Computed values

CsCuHfS3 (Cmcm) / HSE06 / calculated E_gap: 1.7 eV [measured: band gap 1.7 eV (powder, diffuse reflectance)]
SrCaRhAgN (Pmmm) / optB86b-vdW / calculated E_gap: 0.0 eV
SrNiO3 (P6_3mc) / PBEsol+DMFT / calculated E_gap: 2.0 eV
Cd4Zn3S6Se (R3m), biaxially strained by +0.5% in the (0001) plane / PBEsol / calculated E_gap: 0.7 eV
Pd2SnSb (Pmma) / r2SCAN / calculated E_gap: 0.0 eV
Hf3PSe3 (I4_132) / r2SCAN+rVV10 (remark: without spin-orbit coupling) / calculated E_gap: 0.1 eV
(Cu0.95P0.05)2O (Pn-3m), random alloy / HSE06 (remark: The cell didn't keep the structure that is given, since its atoms moved up to 1.1 Å from their sites, so its values are those of a distorted form) / calculated E_gap: 0.6 eV
RuCu5 (P4/mmm) / HSE06 / calculated E_gap: 0.0 eV
HfZrNiS4 (Cm), biaxially strained by +1% in the (001) plane / HSE06 / calculated E_gap: 0.9 eV
MoCu (Pmmn) / r2SCAN / calculated E_gap: 0.0 eV
Cs2LiNF6 (Fm-3m) / HSE06 / calculated E_gap: 4.1 eV
Y2CdAg (Fm-3m) / SCAN / calculated E_gap: 0.0 eV
(10-10)-oriented TaWGe surface (P-62m), d_slab = 18.3 Å / optB88-vdW / calculated E_gap: 0.0 eV
ZnTl2SiSe4 (I-42m) / GLLB-SC / calculated E_gap: 1.5 eV
SrZnGa2S5 (P1) / r2SCAN / calculated E_gap: 1.2 eV
Nd(OH)2Cl (P21/m) / HSE06 (remark: 4f levels left out) / calculated E_gap: 6.5 eV